DFT results

At the r2SCAN with HSE06 band edges level, Ge on Er's site in Er2Ge2O7 (P41212) (remark: further charges may be stable) shows a 300 K emission peak width (FWHM) for capture of a VBM hole by the -1 charge state of 0.69 eV.

According to r2SCAN, Co2RhSi (No. 62) has an atomic volume of 12 Å^3/atom.

According to r2SCAN+rVV10 shifted to the HSE06 gap, VN3S2Cl2 (No. 2) has a calculated absorption threshold measured from the band-gap energy of 0.07 eV, a lowest photon energy with direct absorption coefficient α_dir ≥ 10 μm⁻¹ of 3.18 eV, a direct optical absorption coefficient α at λ = 589 nm of 9.4 per μm and an ideal PCE at 0.5 μm absorber thickness (direct transitions only) of 25.2 %.

According to r2SCAN, Pt15Zn4Sn (No. 123) has a Bader partial charge averaged over Pt sites of -0.30 e, a Bader partial charge averaged over Zn sites of 0.81 e and a Bader partial charge averaged over Sn sites of 1.24 e.

According to r2SCAN+rVV10, MgGa2Br8 (No. 12) has a Bader partial charge averaged over Mg sites of 1.71 e, a Bader partial charge averaged over Ga sites of 1.40 e and a Bader partial charge averaged over Br sites of -0.56 e.

According to r2SCAN, V4W2C3As3 (No. 15) has an EFG Vzz (W) of 5.54 ×10²¹ V/m² and an electric field gradient asymmetry η at the tungsten nucleus of 0.16.

According to r2SCAN, K2Sb4O11 (No. 12) has a root-mean-square displacement of oxygen atoms along a at 298 K of 0.092 Å, a u_rms(O) along b at 298 K of 0.096 Å and a r.m.s. amplitude of thermal vibration of O along the c-axis at T = 298 K of 0.091 Å.

At the r2SCAN level, V3Zn2 (No. 139) (+1.5% uniaxial strain along [110]) shows an atomic volume of 13 Å^3/atom.

At the HSE06 level, a (10-10) film of Mg3Y3Pd2Au (about 13 Å thick (on the ordered crystal's own axes), with Sc for the outermost Y) shows an electronic DOS in a window of about ±0.2 eV centered on the Fermi energy of 0.713 states/eV per atom.

At the r2SCAN level, Y4CoAu3 (No. 123) shows an EFG Vzz (Co) of 1.43 ×10²¹ V/m², an electric field gradient asymmetry η at the cobalt nucleus of 0.00, a Co NQCC (absolute value) of 14.5 MHz and a Co NQR frequency ν_NQR (highest line) of 3.12 MHz.

At the DD-RSH-CAM level, tungsten replacing zirconium in t-ZrO2 shows an E_ZPL (hole capture, initial charge +1) of 3.66 eV, a Franck-Condon shift dFC for capture of a hole by a center of charge +1 of 1.23 eV, a mean phonon energy Eph for capture of a hole by the +1 charge state of 77 meV and a Huang–Rhys factor (lower bound) for hole capture in the +1 charge state of 16.0.

At the r2SCAN+rVV10 level, PdNF (No. 2) shows an EFG Vzz (N) of -4.58 ×10²¹ V/m², an electric field gradient asymmetry η at the nitrogen nucleus of 0.03, a N NQCC (absolute value) of 2.26 MHz, a N NQR frequency ν_NQR (highest line) of 1.71 MHz, an EFG Vzz (F) of 12.1 ×10²¹ V/m² and an electric field gradient asymmetry η at the fluorine nucleus of 0.59.

According to r2SCAN+U, alpha-FeF3 has a bulk elastic modulus of 25 GPa. In the lab, it shows a bulk modulus of 14 GPa (time-of-flight neutron powder diffraction to 8.28 GPa).

According to PET-OMat-S (machine-learned potential), HgInGaS4 (I-4) (1 + 1 superlattice) has an atomic volume of 26 Å^3/atom.

At the PBEsol level, In4Al3As2Sb5 (R3m) shows a frequency of the lowest Γ-point optical mode (negative values denote imaginary frequencies) of 22.65 cm-1.

At the r2SCAN+rVV10 with HSE06 band edges level, R-3c Ga2O3(01-12) on Cmc21 Ge2ON2(110) shows a VBO (Ga2O3 − Ge2ON2) of -0.40 eV and a CBO (Ga2O3 − Ge2ON2) of -0.22 eV.